First-principles data

the potassium copper manganese chloride K₃Cu₂MnCl₉ in P-3m1, #164 was studied in r²SCAN+U, where its E_form equals -1.51 eV per atom.
Within r²SCAN+U, Cs₂UTeI₅ in I4mm, #107 is found to have an energy offset ΔE to the next same-spin valence band of 0.00 eV.
CsCl-type MnPd was studied in OFR2 (remark: not the ground state), where its atomic volume equals 14.6 Å^3/atom. As measured, it has a volume of 15.63 Å³/atom (diffraction).
Interstitial H in Cu2Al2Te3Se in C2 (in the growth that favours it most) was studied in r²SCAN+rVV10 with HSE06 band edges, where its defect formation energy at the valence band maximum (q = +1) equals 1.28 eV, its defect formation energy at the valence band maximum (q = 0) equals 2.02 eV and its defect formation energy at the valence band maximum (q = -1) equals 2.47 eV.